crystal & space group & case & theory & result & experiment \\
\hline
Mn$_2$Ga$_2$S$_5$ & P$\bar{3}$m1, trigonal & - & HSE06 & calculated band gap 1.53 eV & band gap = 1.58 eV (powder, diffuse reflectance) \\
ZnHgS2 & P3m1 & on the lattice of CdHgS2 & PET-OMat-S (machine-learned potential) & wavenumber of the lowest-lying optical phonon at the Brillouin zone centre (negative if imaginary) 43.21 1/cm & - \\